Laboratory data

composition, source, cell volume [Å³]
"CsMnF4 (P4/nmm, 24 atoms per cell, diffraction)", experimental, 399.9